[DFT (r2SCAN)] trigonal Ba1 O6 Pt2 (P-31m, No. 162): volume = 15.3 Å³ per atom
[r²SCAN0] α-Bi2O3 (P21/c): lattice constant a = 5.805 Å, lattice constant b = 8.327 Å, lattice constant c = 7.515 Å, cell angle β = 113.24 degrees; vs experimental value: a = 5.849, b = 8.164, c = 7.504 Å (alpha, monoclinic, 300 K, synchrotron powder XRD, on the paper's own axes)
[SevenNet-l3i5 (machine-learned potential)] rhombohedral C2 Cr2 Nb1 (R-3m, No. 166), ε_[1-100] = +0.75%, uniaxial: energy relative to the unstrained cell = 0.384 meV/atom, uniaxial stress, positive in tension = 1.556 GPa
[DFT (r2SCAN)] hexagonal Ag2 F6 Hf1 (P-62m, No. 189), point defect V_{F}×, 3g (0.66, 0, 0.5), fluorine-rich growth: formation energy = 4.94 eV
[r²SCAN+rVV10] B4C (P21/m): density = 2.55 g/cm³, energy above competing phases = -41 meV/atom, cohesive energy = 6.69 eV/atom; vs experimental value: B4C (R-3m): density 2.5 g/cm³ (bulk ceramic), cohesive energy 3020 kJ/mol, or 6.26 eV per atom
[DFT (r2SCAN)] La2Ir5Si4 (Fmmm): absorption of a small sphere in water (400 to 700 nm) = 18 μm²/μm³, absorption of a small sphere in water (700 to 1350 nm) = 4.6 μm²/μm³
[r²SCAN+SOC] tetragonal La1 O1 Sb1 Zn1 (P4/nmm, No. 129), holes (remark: The undoped crystal's own electrons and holes change the coefficient by 10 μV/K or more up to 10¹⁹ per cm³ at 300 K, up to 10²⁰ at 600 K and up to 10²⁰ at 900 K, and the second set's often at heavier doping and lower temperature too. Those values, of which some even have their sign reversed, hang on the gap, and on giving electrons and holes the same relaxation time. r2SCAN can close a real gap. HSE06 gives these bands a gap of 0.36 eV): highest power factor over relaxation time (300 K) = 7.0 ×10¹⁰ W/(m K² s), highest power factor over relaxation time (600 K) = 24 ×10¹⁰ W/(m K² s), highest power factor over relaxation time (900 K) = 44 ×10¹⁰ W/(m K² s)
[hybrid DFT (HSE06)] ZnAl2S4 (Fd-3m), F on S's site (remark: further charges may be stable): transition level above valence band (+1/-1) = 3.24 eV, transition level below conduction band (+1/-1) = 0.19 eV
[DFT (r2SCAN)] orthorhombic H1 Na2 P1 (Cmcm, No. 63): distance to the next valence band = 0.00 eV
[hybrid DFT (HSE06)] zincblende WC (remark: doubtful: it includes the strain energy of another functional's geometry): energy relative to the P4/nmm structure = 310.2 meV/atom
[DFT-PBEsol] orthorhombic N2 Nb1 O6 Sr4 Ta1 (Amm2, No. 38): calculated band gap = 0.85 eV
[r²SCAN+D3(BJ)] α-PtO2 (P6_3mc, No. 186), +2% biaxial strain in (0001), no Poisson relaxation: calculated smallest direct gap = 2.204 eV